{"formula": "SrYAl3O7", "sg": "Cmm2", "xc": "an estimate of Ce³⁺'s light (r2SCAN+U ΔSCF and a learned potential's force constants, scaled to measurement)", "estimated Ce³⁺ 5d–4f photoluminescence (PL) energy [eV]": 3.09}
{"formula": "Lu4Hf3O12", "sg": "P-1", "case": "site: Lu3", "xc": "an estimate of Ce³⁺'s light (PBEsol ΔSCF and a learned potential's force constants, scaled to measurement)", "estimated Ce³⁺ 5d–4f photoluminescence (PL) energy [eV]": 2.61}